Reported measurements

composition	unit cell volume (measured) [Å³]
AlAs (F-43m, 8 atoms per cell, 300 K)	181.7
H10C6O3 (P-1, Z = 2, 153 K, diffraction)	328.4
YbMg2Bi2 (trigonal CaAl2Si2-type, P-3m1, 5 atoms per cell, 300 K, powder XRD)	147.9
InN (wurtzite, P63mc, Z = 2)	62.2
C2H (P21/c, Z = 24, diffraction)	714.4
Eu3In2P4 (Pnnm, Z = 2, 90 K, diffraction)	460.6
Cr2WO6 (tetragonal, P42/mnm, Z = 2)	186
EuMn2As2 (trigonal CaAl2Si2-type, P-3m1, 5 atoms per cell, 300 K, hexagonal setting, powder XRD)	114.8
MgMoO4 (C2/m, 48 atoms per cell, 293 K, diffraction)	634.9
EuF2 (fluorite, Fm-3m, 12 atoms per cell, 298 K)	195.1
H8C5N2 (P21/c, 60 atoms per cell, 200 K, diffraction)	548.3
LiV2O4 (spinel, Fd-3m, 56 atoms per cell)	559.5
FePO4 (hexagonal, P6222, 18 atoms per cell)	263.2
NiAs (NiAs type, P63/mmc, Z = 2)	56.66
CdS (F-43m, 8 atoms per cell, diffraction)	198.5
AlHO2 (Pmn21, Z = 2, diffraction)	56.38
H2C3Br (P21/c, Z = 4, 150 K, diffraction)	331.1
C10H9ClO2 (P-1, 44 atoms per cell, 296 K, diffraction)	465.9
TbGa3 (Pm-3m, 4 atoms per cell, diffraction)	78.68
Rb2NaCrF6 (Fm-3m, 40 atoms per cell, diffraction)	596.5
BaSiF6 (R-3m, hexagonal axes, Z = 3, 180 K)	315
HfRuGe (P-62m, Z = 3)	145.5
CaAl2SiH4O8 (I41/a, Z = 4, diffraction)	570.8
PrH3C3O6 (R3m, hexagonal axes, Z = 3, 296 K, diffraction)	399.7
FeSi2 (ferdisilicite, tetragonal, P4/mmm, 3 atoms per cell)	36.76
ZrCo (Pm-3m, 2 atoms per cell, diffraction)	32.58
NH3 (cubic, molecular centres on fcc lattice, P213, 16 atoms per cell)	136.6
V2ZnO4 (Fd-3m, 56 atoms per cell, diffraction)	594.6
LaZn (Pm-3m, Z = 1, diffraction)	53.16
Na3NbHO2F7 (Pbcn, Z = 8, diffraction)	1415
YbNi5 (P6/mmm, Z = 1, diffraction)	80.2
CeC2 (CaC2 type, I4/mmm, 6 atoms per cell, 5 K, neutron diffraction)	97.26